Formula & Space group & Case & Method & Result & measured \\
\hline
HInO2 & Pmn2_1 & - & PET-OMAD-S (machine-learned potential) & lowest zone-centre optic mode frequency (negative when imaginary) 101.2 cm⁻¹; direction-averaged CLTE at room temperature 7.433 10⁻⁶/K; macroscopic Grüneisen parameter at room temperature 1.129; heat capacity at constant pressure (300 K) 62.16 J/(mol K); entropy at 298.15 K 61.52 J/(mol K) & - \\
rhombohedral Al4C3 & R-3m & 15 GPa & PET-OMAD-S (machine-learned potential) & lowest zone-centre optic mode frequency (negative when imaginary) 155.5 cm⁻¹; direction-averaged CLTE at room temperature 3.788 10⁻⁶/K; linear thermal expansion coefficient perpendicular to the c axis at room temperature 3.644 10⁻⁶/K; linear thermal expansivity along c at room temperature 4.076 10⁻⁶/K; macroscopic Grüneisen parameter at room temperature 1.013; heat capacity at constant pressure (300 K) 110.25 J/(mol K) & Al4C3 (R-3m) at ambient pressure: heat capacity = 27.91 cal/(mol K) (298 K) \\
fluorite-type SrF2 & - & 12 GPa & PET-OMAD-S (machine-learned potential) & lowest zone-centre optic mode frequency (negative when imaginary) 286.0 cm⁻¹; direction-averaged CLTE at room temperature 9.232 10⁻⁶/K; macroscopic Grüneisen parameter at room temperature 1.367; heat capacity at constant pressure (300 K) 65.67 J/(mol K); entropy at 298.15 K 69.96 J/(mol K) & SrF2 (CaF2 structure, Fm-3m) at ambient pressure: Grüneisen parameter = 1.62 (thermodynamic); SrF2 (Fm-3m) at ambient pressure: heat capacity = 69.99 J/(mol K) (298.15 K, evaluated compilation); SrF2 (cubic, Fm-3m) at ambient pressure: standard entropy = 82 J/(mol K); SrF2 (fluorite, Fm-3m) at ambient pressure: linear thermal expansion coefficient = 18.4 10⁻⁶/K (300 K) \\
ScAuGe & F-43m & - & GGA-PBEsol & lowest zone-centre optic mode frequency (negative when imaginary) 167.3 cm⁻¹; direction-averaged CLTE at room temperature 9.915 10⁻⁶/K; macroscopic Grüneisen parameter at room temperature 1.645; heat capacity at constant pressure (300 K) 71.61 J/(mol K); entropy at 298.15 K 104.04 J/(mol K) & - \\
SrAs2O6 & P-31m & - & PET-OMAD-S (machine-learned potential) & lowest zone-centre optic mode frequency (negative when imaginary) 123.2 cm⁻¹; direction-averaged CLTE at room temperature 5.951 10⁻⁶/K; macroscopic Grüneisen parameter at room temperature 0.800; heat capacity at constant pressure (300 K) 162.36 J/(mol K); entropy at 298.15 K 158.94 J/(mol K) & - \\
CsCaH3 & Pm-3m & - & PET-OMAD-S (machine-learned potential) & lowest zone-centre optic mode frequency (negative when imaginary) 112.4 cm⁻¹; direction-averaged CLTE at room temperature 18.10 10⁻⁶/K; macroscopic Grüneisen parameter at room temperature 0.885; heat capacity at constant pressure (300 K) 84.60 J/(mol K); entropy at 298.15 K 107.90 J/(mol K) & - \\
alpha-alane (AlH3) & - & 4.5 GPa & DFT-LDA & lowest zone-centre optic mode frequency (negative when imaginary) 285.1 cm⁻¹; direction-averaged CLTE at room temperature 5.355 10⁻⁶/K; linear thermal expansion coefficient perpendicular to the c axis at room temperature 5.950 10⁻⁶/K; linear thermal expansivity along c at room temperature 4.166 10⁻⁶/K; macroscopic Grüneisen parameter at room temperature 0.454; heat capacity at constant pressure (300 K) 37.764 J/(mol K) & AlH3 (hexagonal, R-3c) at ambient pressure: heat capacity = 9.61 cal/(mol K) (298.15 K, calorimetry) \\
OsO2 & P42/mnm & at 7.5 GPa & PET-OMAD-S (machine-learned potential) & lowest zone-centre optic mode frequency (negative when imaginary) 156.2 cm⁻¹; direction-averaged CLTE at room temperature 1.500 10⁻⁶/K; macroscopic Grüneisen parameter at room temperature 0.484; heat capacity at constant pressure (300 K) 53.01 J/(mol K); entropy at 298.15 K 51.90 J/(mol K) & OsO2 (P42/mnm) at ambient pressure: heat capacity = 13.646 cal/(mol K) (298 K); OsO2 (rutile, P42/mnm) at ambient pressure: linear thermal expansion coefficient = 0 10⁻⁶/K (along c, 298 K); OsO2 (tetragonal, P42/mnm) at ambient pressure: standard entropy = 51.88 J/(mol K) (298 K) \\
LiGaGe & F-43m & - & PET-OMAD-S (machine-learned potential) & lowest zone-centre optic mode frequency (negative when imaginary) 212.7 cm⁻¹; direction-averaged CLTE at room temperature 18.89 10⁻⁶/K; macroscopic Grüneisen parameter at room temperature 1.391; heat capacity at constant pressure (300 K) 69.90 J/(mol K); entropy at 298.15 K 89.94 J/(mol K) & - \\
FeSe2 & Pa-3 & - & PET-OMAD-S (machine-learned potential) & lowest zone-centre optic mode frequency (negative when imaginary) 135.1 cm⁻¹; direction-averaged CLTE at room temperature 10.61 10⁻⁶/K; macroscopic Grüneisen parameter at room temperature 1.780; heat capacity at constant pressure (300 K) 69.15 J/(mol K); entropy at 298.15 K 78.15 J/(mol K) & FeSe2 (Pnnm): heat capacity = 72.9 J/(mol K) (298 K), standard entropy = 86.8 J/(mol K) (298 K) \\
Rb3TaO8 & I-42m & - & GGA-PBEsol & lowest zone-centre optic mode frequency (negative when imaginary) 31.84 cm⁻¹; direction-averaged CLTE at room temperature 37.25 10⁻⁶/K; macroscopic Grüneisen parameter at room temperature 1.703; heat capacity at constant pressure (300 K) 254.5 J/(mol K); entropy at 298.15 K 347.9 J/(mol K) & - \\
L12 AuPd3 & - & - & PET-OMAD-S (machine-learned potential) & lowest zone-centre optic mode frequency (negative when imaginary) 125.1 cm⁻¹; direction-averaged CLTE at room temperature 11.32 10⁻⁶/K; macroscopic Grüneisen parameter at room temperature 2.231; heat capacity at constant pressure (300 K) 98.08 J/(mol K); entropy at 298.15 K 149.60 J/(mol K) & - \\
CaAl2Si2-type BaCd2As2 & P-3m1 & - & GGA-PBEsol & lowest zone-centre optic mode frequency (negative when imaginary) 54.87 cm⁻¹; direction-averaged CLTE at room temperature 14.30 10⁻⁶/K; linear thermal expansion coefficient perpendicular to the c axis at room temperature 12.05 10⁻⁶/K; linear thermal expansivity along c at room temperature 18.80 10⁻⁶/K; macroscopic Grüneisen parameter at room temperature 1.463; heat capacity at constant pressure (300 K) 123.55 J/(mol K) & - \\
LiAlSi & F-43m & - & PET-OMAD-S (machine-learned potential) & lowest zone-centre optic mode frequency (negative when imaginary) 343.6 cm⁻¹; direction-averaged CLTE at room temperature 11.10 10⁻⁶/K; macroscopic Grüneisen parameter at room temperature 1.059; heat capacity at constant pressure (300 K) 63.99 J/(mol K); entropy at 298.15 K 61.80 J/(mol K) & - \\
antifluorite Mg2Ge & Fm-3m & - & PET-OMAD-S (machine-learned potential) & lowest zone-centre optic mode frequency (negative when imaginary) 209.8 cm⁻¹; direction-averaged CLTE at room temperature 20.59 10⁻⁶/K; macroscopic Grüneisen parameter at room temperature 1.677; heat capacity at constant pressure (300 K) 71.82 J/(mol K); entropy at 298.15 K 91.80 J/(mol K) & linear thermal expansion coefficient = 15 10⁻⁶/K (300 K), Grüneisen parameter = 1.38 (high-temperature value, thermal expansion), heat capacity = 16.62 cal/(mol K) (298 K), standard entropy = 20.67 cal/(mol K) (298 K) \\
InF3 & R-3c & - & PET-OMAD-S (machine-learned potential) & lowest zone-centre optic mode frequency (negative when imaginary) 102.9 cm⁻¹; direction-averaged CLTE at room temperature 32.76 10⁻⁶/K; linear thermal expansion coefficient perpendicular to the c axis at room temperature 48.29 10⁻⁶/K; linear thermal expansivity along c at room temperature 1.693 10⁻⁶/K; macroscopic Grüneisen parameter at room temperature 0.640; heat capacity at constant pressure (300 K) 87.52 J/(mol K) & heat capacity = 92 J/(mol K) (298 K) \\